La3Rh4Si2 (C2/m) was studied in r2SCAN, where its CIE L* equals 78, its colour parameter a* equals 0.00, its b* (CIELAB color) equals 2 and its C* equals 2. Within HSE06, cubic manganese hexafluorozirconate (Fm$\bar{3}$m, #225) (constrained to the MnTiF$_6$ lattice) is found to have a frequency of the lowest Γ-point optical mode (negative values denote imaginary frequencies) of -119.7 cm-1. Within r2SCAN+rVV10, Ti(0001) on MgWO4(010) (wolframite structure) is found to have an interlayer distance at the interface of 1.03 Å. monoclinic K$_2$CeScSe$_4$ (P2/m, #10) was studied in r2SCAN+rVV10, where its energy separation to the next valence band of the same spin equals 1.46 eV and its energy distance to the opposite-spin VBM equals 1.47 eV. the LaOCl(001)/CaHI(001) interface was studied in r2SCAN+rVV10 with HSE06 band edges, where its band offset VBM(LaOCl) − VBM(CaHI) equals -1.15 eV and its band offset CBM(LaOCl) − CBM(CaHI) equals 0.537 eV. Within r2SCAN, orthorhombic Sc$_5$Al$_2$Te$_2$ (Cmce, #64) is found to have a total spin moment M$_{spin}$ with spin–orbit coupling (SOC) of 1.97 μB per formula unit. Li3Cd2AuO6 (C2/m) was studied in r2SCAN shifted to the HSE06 gap, where its long-wavelength refractive index equals 2.23, its high-frequency dielectric constant equals 4.97, its n at 589 nm equals 2.34, its long-wavelength refractive-index anisotropy equals 0.059, its birefringence Δn at 589 nm equals 0.068 and its Abbe value equals 14. Within MACE-MPA-0 (machine-learned potential), monoclinic MgZnCd$_2$Se$_4$ (Cm, #8) is found to have an E$_f$ of -0.8 eV per atom. monoclinic C$_{12}$H$_7$LaN$_2$O$_7$ (Cc, #9) was studied in r2SCAN+rVV10, where its shear modulus equals 12.7 GPa, its E equals 33.8 GPa, its Poisson's coefficient ν equals 0.33, its crystal density equals 2.42 g/cm³, its modulus of hydrostatic compression equals 28.5 GPa and its A$_U$ equals 2.2. Within MS-PBEl, tetragonal Mg$_2$TeSe (P4/nmm, #129) (2/2 superlattice) is found to have a mean atomic volume of 24 Å³ per atom. Within r2SCAN+rVV10, R-3m NaHF2(01-12) on F-43m InP(110) is found to have an ideal work of separation of 0.378 J/m^2, a shortest distance across the interface of 2.32 Å and a potential step due to the interface dipole of -1.37 eV. tetragonal SrCdBiF (P4/nmm, #129) was studied in r2SCAN+rVV10, where its E$_f$ equals -1.9 eV per atom. When K6CdTe4 (P63mc) is measured, the band gap is 2.51 eV (powder, optical). Within HSE06, hexagonal K$_6$CdTe$_4$ (P6$_3$mc, #186) is found to have a calculated direct band gap of 2.38 eV. tetragonal Co$_3$Ni$_2$Si$_5$ (P4/mmm, #123) was studied in r2SCAN+rVV10, where its DOS near E$_F$ (about ±0.2 eV) equals 0.366 states/eV per atom, its degree of spin polarisation around E$_F$ equals -42.13 % and its largest atomic spin magnetic moment equals 0.902 μ_B. An arsenic atom occupying a tellurium lattice site in orthorhombic digallium pentatelluride (Cmc2$_1$, #36) (Wyckoff 4a (0, 0.24, 0.27), at the chemical potential limit that most favors the defect) was studied in r2SCAN+rVV10 with HSE06 band edges, where its formation energy for E$_F$ in the middle of the band gap equals 0.36 eV. Within PBEsol+DMFT, trigonal V$_2$AgTe$_4$ (P3m1, #156) is found to have a calculated E$_{gap}$ of 0.0 eV.